formula  symmetry  case  lab value  theory  result
rhombohedral ordered Cd1.5Zn1.5B2O6  R3, No. 146  -  -  a hybrid's calculation of manganese's light (HSE06 ΔSCF on r2SCAN+U's structure, scaled to measurement)  emission energy Eem of Mn²⁺ 1.84 eV
LaBr3(ClO2)2  C2/m  -  -  r2SCAN meta-GGA  density ρ 4.06 g/cm3; cohesive energy of the solid 3.01 eV/atom
W  -  -  -  MS2  electronic density of states near the Fermi level (within about 0.4 eV) 0.461 states/eV per atom
rhombohedral Bi2MnSe2Te2  R3m, No. 160  2D sheet, 1 layer thick  -  MACE-MPA-0+D3(BJ) (machine-learned potential)  cleaving energy 0.49 J/m^2
trigonal BeZnF4  P3121, No. 152  -  -  GGA-PBE  density ρ 2.80 g/cm3; energy above the lowest-energy combination of other phases 38 meV/atom; cohesive energy of the solid 4.31 eV/atom
ThAg2As2  P-3m1  -  -  r2SCAN meta-GGA  volume 22.8 Å³/atom
cubic BiPbLi2  Fm-3m, No. 225  -  -  r2SCAN+rVV10, for the best-conducting or the mean polarisation  first plasmon energy Ep (best-conducting or mean polarisation) 3.95 eV
trigonal BiTeI  P3m1, No. 156  -  BiTeI (P-3m1): band gap 0.38 eV  HSE06 hybrid DFT  calculated minimum direct band gap 1.87 eV
orthorhombic SnO·2H2O  Cmc21, No. 36  -  -  r2SCAN+rVV10  volume 10.9 Å³/atom
tetragonal Ru2NbTi  P4/mmm, No. 123  -  -  GGA-PBEsol  compression modulus 246 GPa
RbAlSb2  P42/mnm  -  -  r2SCAN+rVV10  volume 34.5 Å³/atom
tetragonal W2TaTi  P4/mmm, No. 123  -  -  EAM (force field)  modulus of rigidity (Hill average) 100.8 GPa; Hill Young's modulus EH 262.1 GPa; elastic stiffness c11 366.4 GPa; elastic stiffness c12 119.6 GPa; elastic stiffness c13 168.1 GPa; elastic stiffness c33 322.7 GPa
SrPdPt  Imma  -  -  PET-OMAD, quasi-harmonic to first order (on a structure that the potential relaxed and DFT didn't)  mean linear thermal expansivity at 300 K calculated with a machine-learned force field (MLFF) 12.5 ×10⁻⁶ K⁻¹; average Grüneisen parameter at 300 K from a machine-learning potential 1.95; axial thermal expansivity along a at T = 300 K using a machine-learned force field 5.0 ×10⁻⁶ K⁻¹; b-axis CTE at 300 K (ML potential) 20.2 ×10⁻⁶ K⁻¹; coefficient of linear thermal expansion parallel to c at 300 K (machine learning force field) 12.3 ×10⁻⁶ K⁻¹
hexagonal ZnCaGe  P63/mmc, No. 194  -  -  r2SCAN meta-GGA  density ρ 4.56 g/cm3; energy above the lowest-energy combination of other phases -71 meV/atom; cohesive energy of the solid 3.10 eV/atom; density of states at the Fermi energy 0.10 per eV per atom
orthorhombic TaAg2KS4  Ama2, No. 40  -  -  HSE06 hybrid DFT  calculated bandgap 2.98 eV
Na2Te  Fm-3m  +0.8% uniaxial strain along [110]  -  HSE06@PBE  calculated bandgap 2.82 eV